Simulation summary

[r2SCAN meta-GGA] VCoPt6 (P4/mmm, tetragonal): maximum sphere-projected spin moment = 2.35 Bohr magnetons
[r2SCAN meta-GGA] LaMgSn6 (P4/mmm): V/N = 26.5 A^3/atom
[r2SCAN+rVV10] HfO2(001) [P42/nmc]/GaP(100) [F-43m]: minimum atom–atom distance between film and substrate = 1.79 angstrom, interface dipole barrier = -1.15 eV
[r2SCAN+rVV10] Sr3Al2As4 (C2/c, monoclinic): K/μ = 1.67, longitudinal acoustic velocity = 4.65 km s⁻¹, transverse sound velocity = 2.68 km s⁻¹, average elastic wave velocity v_m = 2.98 km s⁻¹, T_D = 297 K, κ_L,min = 0.62 W/m·K
[r2SCAN meta-GGA] Tl2Ti(IO3)6 (R-3, rhombohedral): highest polar longitudinal optical phonon frequency = 822 1/cm
[r2SCAN meta-GGA] Hf6CoBi2 (P-62m): modulus of rigidity (G) = 66.4 GPa, Young's modulus E = 169 GPa, Poisson ratio (ν) = 0.27, mass density = 13.5 g/cm3, inverse volume compressibility = 121 GPa, elastic anisotropy (universal index) = 0.20
[r2SCAN meta-GGA] scandium(III) nitride (Fm-3m, cubic) (remark: a coarse k-mesh leaves it low): electronic dielectric constant = 10.0; vs experiment: ScN (Fm-3m): electronic permittivity = 8.3 (film, spectroscopic ellipsometry)
[r2SCAN meta-GGA] Cr3Si-type Nb3Sb, +2.4% biaxial strain in the (110) plane, other dimensions held: ⟨d_NN⟩ = 2.752 angstrom, shortest bond length from Nb to its first coordination sphere = 2.664 angstrom, maximum distance from Nb to its first-shell neighbors = 3.317 angstrom
[r2SCAN+U+rVV10] LiTiI4 (P2/m): distance to the convex hull = 0.0 meV/atom, mass density = 4.71 g/cm3, formation energy with SOC = -1.069 eV/atom
[r2SCAN+rVV10] C18H26Cl2N2 (P-1, triclinic): distance to the convex hull = 128 meV/atom, crystal binding energy relative to isolated atoms = 4.58 eV/atom, mass density = 1.32 g/cm3
[r2SCAN+rVV10] TaN(11-20) [P-6m2]/Nb3Si2(100) [P4/mbm]: work of separation = 3.73 J/m², minimum atom–atom distance between film and substrate = 2.02 angstrom, interfacial contact potential = 1.43 eV
[HSE06 hybrid DFT] ordered LiBr0.5I0.5 (Cm, monoclinic): shortest interatomic contact = 2.528 angstrom
[r2SCAN-L] TiAs (P63/mmc): V/N = 17.4 A^3/atom
[r2SCAN meta-GGA] La4Si2O7S3 (I41/amd, tetragonal): K/μ = 2.28, longitudinal acoustic velocity = 5.91 km s⁻¹, transverse sound velocity = 3.11 km s⁻¹, average elastic wave velocity v_m = 3.48 km s⁻¹, T_D = 405 K, κ_L,min = 1.0 W/m·K
[rVV10] C6H18Cr2N12 (R-3, rhombohedral), at 1 GPa (remark: without LO-TO splitting): highest-frequency Γ mode without LO–TO splitting = 3394 1/cm
[r2SCAN+rVV10 with HSE06 band edges] K2PtS2(001) [Immm]/GeS(001) [Pnma]: valence-band offset (K2PtS2 minus GeS) = 0.15 eV, conduction-band offset (K2PtS2 minus GeS) = 0.87 eV
[derived from the RPA on the spins' coupling (on r2SCAN+U's orbitals)] MnSc2Se2S2 (Cm, monoclinic): RPA stabilisation of the most favourable antiparallel state with respect to the ferromagnet = 7 meV per magnetic atom
[r2SCAN+rVV10] SrEuCl4 (P4/mmm, tetragonal): calculated minimum direct energy gap = 1.47 eV
[EAM (force field)] PtNi5 (Cmmm), on the lattice of CoNi5 (remark: without LO-TO splitting): highest-frequency Γ mode without LO–TO splitting = 317 1/cm
[r2SCAN meta-GGA] La2PtGe3 (Fmmm, orthorhombic): ε″ (interband, 0.5 eV) = 23, ε″ (interband, 0.75 eV) = 25, ε″ (interband, 1 eV) = 19, ε″ (interband, 1.25 eV) = 23, ε″ (interband, 1.5 eV) = 24, ε″ (interband, 2 eV) = 16
[r2SCAN meta-GGA] Hf3Pd4Bi4 (I-42m, tetragonal): distance to the convex hull = 0.0 meV/atom, crystal binding energy relative to isolated atoms = 4.57 eV/atom, mass density = 11.29 g/cm3, formation energy with SOC = -0.465 eV/atom
[HSE06 hybrid DFT] KTaI3Cl3 (R3m): calculated band gap E_g = 1.95 eV
[HSE06 hybrid DFT] non-crystalline In0.1429Ga0.1429Zn0.1429O0.5714, Ni interstitial defect (Ni_{i}) (remark: this method missed its lab check; a learned potential made the glass): 1σ site-to-site variation in the vertical trap level above E_V, charge state change +3 to +2 = 0.27 eV, 1σ site-to-site variation in the vertical trap level above E_V, charge state change +1 to +2 = 0.30 eV
[r2SCAN meta-GGA] Zn2InGaO5 (P63/mmc, hexagonal), at 300 K: phonon thermal conductivity (κ_ph) = 23 W/m·K, lattice thermal conductivity κ_pure of isotopically pure material = 24 W/m·K, lattice thermal conductivity at a grain size of 100 nm = 11 W/m·K, phonon thermal diffusivity = 8.4 mm²/s, C_V/V = 2.77 MJ/(m³ K), heat-capacity-weighted anharmonic linewidth (% of frequency) = 1.3